Computed values

LiZnPO$_4$ (space group #82), -1% uniaxial deformation along [100] / HSE06+BSE / ground-state direct-exciton binding energy: 1.257 eV / photon energy of the first optically allowed exciton resonance: 5.893 eV / BSE refractive index at 589 nm: 1.697
TaNi3 (space group Fmmm) / GGA-PBEsol / compression modulus: 245 GPa
3R-TaSe$_2$ / r2SCAN+rVV10 / phonon band centre: 163 cm⁻¹ / Debye characteristic temperature from the first moment of the phonon spectrum: 312 K / maximum phonon gap width Δω$_{max}$: 13 cm⁻¹ / ZPVE: 30.2 meV/atom / c$_v$ at 298 K: 0.208 J/(g K) [measured: TaSe2 (1T, commensurate CDW (star-of-David), triclinic AC stacking, P-1): Debye temperature = 206 K (single crystal, calorimetric, specific heat)]
Cs$_2$Ac$_2$PaS$_6$ (space group #12) / r2SCAN+rVV10 / effective mass of electrons at an angle of 19° to the normal of the (100) plane: 1.8 m₀ / effective electron mass in the b direction: 3.1 m₀ / m$_e$* (19° from [001]): 3.6 m₀
1T-PtSe$_2$ / r2SCAN+rVV10 / calculated E$_{gap}$: 0.00 eV [measured: PtSe2 (1T, P-3m1): band gap = 0.62 eV (film, bilayer, scanning tunneling spectroscopy)]
FePt$_2$Pd (space group #47) / GGA-PBEsol / softest optical mode frequency at q = 0 (negative if unstable): 81.05 cm⁻¹
CaSc2In3 (space group P4/mmm) / PET-MAD-S 1.6 (machine-learned potential) / softest optical mode frequency at q = 0 (negative if unstable): 69.27 cm⁻¹
FePtPd$_2$ (space group #123) / PBEsol+DMFT / maximum dynamically screened moment of a d shell in the paramagnetic state: 2.926 μ_B / largest instantaneous d-electron local moment: 3.055 μ_B
YCu$_2$AlGa (space group #107) / SevenNet-l3i5 (machine-learned potential) / isotropic shear modulus μ (Hill approximation): 20.25 GPa / isotropic Young's modulus in the Voigt–Reuss–Hill (VRH) scheme: 56.30 GPa / C$_{11}$: 122.7 GPa / C$_{12}$: 58.19 GPa / C$_{13}$: 78.78 GPa / C$_{33}$: 92.55 GPa
V7Ni (space group Im-3m) / r²SCAN / logarithmic derivative of the magnetic moment with respect to volume: 9.07 / bulk modulus B: 177 GPa
Ba$_2$Ag$_4$Ga$_3$Ge (space group #115) / r²SCAN / Ba 5d projected DOS at the Fermi level (states/eV per Ba atom): 0.71 / Ag 4d projected DOS at the Fermi level (states/eV per Ag atom): 0.084 / Ga 4s projected DOS at the Fermi level (states/eV per Ga atom): 0.061 / Ga 4p projected DOS at the Fermi level (states/eV per Ga atom): 0.96 / Ge 4s projected DOS at the Fermi level (states/eV per Ge atom): 0.037 / Ge 4p projected DOS at the Fermi level (states/eV per Ge atom): 0.58
Ni$_{12}$FeO$_{13}$ (space group #148) / r2SCAN+U / volume: 9.2 Å^3/atom
Hf2TaTi3N6 (space group R32) / PBEsol+DMFT / maximum dynamically screened moment of a d shell in the paramagnetic state: 0.096 μ_B / largest instantaneous d-electron local moment: 1.415 μ_B / quasi-particle mass in units of the bare band mass: 1.113
SiSeS (space group Cmmm), Fe on Si's site / r2SCAN+rVV10 with HSE06 band edges (remark: further charges may be stable) / emission bandwidth at room temperature for electron capture by a center of charge 0: 0.36 eV
Y2Pt4GaAl (space group P-3m1) / r²SCAN / bare intraband plasma frequency ħω_p: 4.90 eV / lowest of the three principal unscreened plasma energies: 4.11 eV / first (lowest) plasmon energy: 13.61 eV / localized surface plasmon resonance quality factor −ε$_1$/ε$_2$ at 633 nm: 0.43 / fraction of incident sunlight absorbed by an opaque specimen: 39 % / T$_{vis}$ of a 10 nm film: 38 %
MgAl$_2$SnO$_6$ (space group #146) / r²SCAN / EFG V$_{zz}$ (Mg): 0.98 ×10²¹ V/m² / Mg quadrupolar asymmetry parameter η$_Q$: 0.00 / Mg quadrupolar coupling magnitude: 4.72 MHz / highest Mg NQR frequency: 1.42 MHz / EFG V$_{zz}$ (Sn): 5.67 ×10²¹ V/m² / Sn quadrupolar asymmetry parameter η$_Q$: 0.00
Hf$_3$Be$_4$C$_5$ (space group #166) / r²SCAN / compression modulus: 228 GPa
BaAu$_2$GaGe (space group #119) / GGA-PBEsol / volume: 22.4 Å^3/atom
TlSr$_6$Ag$_3$Te$_{14}$(10$\bar{1}$2) surface (space group #193) / r2SCAN+rVV10 / E$_{vac}$ − E$_{VBM}$: 4.58 eV
NaCoC2O6 (space group #148) / HSE / calculated minimum direct band gap: 4.23 eV
C15 NbCo2 (space group Fd-3m), +1% biaxial strain in the (001) plane / MACE-MPA-0 (machine-learned potential) / softest optical mode frequency at q = 0 (negative if unstable): 70.38 cm⁻¹
C14H28N2O12Zn (space group P-1) / r2SCAN+rVV10 / d$_{NN}$(H–O): 0.98 Å / d$_{NN}$(H–C): 1.08 Å / d$_{NN}$(C–O): 1.26 Å / d$_{NN}$(N–C): 1.34 Å / closest C–C contact distance: 1.38 Å / d$_{NN}$(Zn–O): 2.07 Å
LiTl2CuSiTe4 (space group Ima2), no spin / r2SCAN+rVV10 / volume: 29.4 Å^3/atom
MgGa2SiN4 (space group I-42m), at 3 GPa / LDA / calculated direct gap E$_g$,dir: 3.311 eV
BaAg$_2$AlF$_8$ (space group #2) / r²SCAN / effective DOS N$_v$ (T = 300 K): 4.4e+20 per cm³ / E(VB) − E(VB−1) in the spin channel of the valence-band maximum: 0.44 eV / magnitude of the VBM offset between spin channels: 0.37 eV
FrNpF$_6$ (space group #148) / r²SCAN / energy above the hull (EAH): 0.0 meV/atom / crystal density: 5.94 g/cm^3
monoclinic GeP (space group #12) / r2SCAN+rVV10 / rms atomic displacement of germanium per Cartesian direction at 0 K: 0.042 Å / rms atomic displacement of phosphorus per Cartesian direction at 0 K: 0.051 Å
GaPSe2S2 (space group P222) / r2SCAN+rVV10 / EFG V$_{zz}$ (Se): 43.2 ×10²¹ V/m² / Se quadrupolar asymmetry parameter η$_Q$: 0.85 / EFG V$_{zz}$ (S): 18.0 ×10²¹ V/m² / S quadrupolar asymmetry parameter η$_Q$: 0.71 / S quadrupolar coupling magnitude: 30.2 MHz / highest S NQR frequency: 16.3 MHz
Hf$_2$Rh$_9$Sn (space group #123) / r²SCAN / ρλ along the worst axis: 14.7 ×10⁻¹⁶ Ω m²
Ni$_2$CoAl (space group #139) / r²SCAN / mean Bader atomic volume of nickel: 13.4 Å3 / mean Bader atomic volume of cobalt: 12.7 Å3 / mean Bader atomic volume of aluminum: 5.2 Å3
V$_2$Co$_3$B$_2$ (space group #65) / r²SCAN / number of electrons in occupied 3d states per V atom: 3.9 / band center ε_3d − E$_F$ of occupied V states: -2.73 eV / number of electrons in occupied 3d states per Co atom: 7.7 / band center ε_3d − E$_F$ of occupied Co states: -2.85 eV / number of electrons in occupied 2p states per B atom: 2.7 / band center ε_2p − E$_F$ of occupied B states: -5.00 eV
Sn$_3$GeO$_8$(010) surface (space group #71), terminated by 2 O over Sn$_3$GeO$_4$, from the bulk band edges / r²SCAN / E$_{vac}$ − E$_{VBM}$: 8.23 eV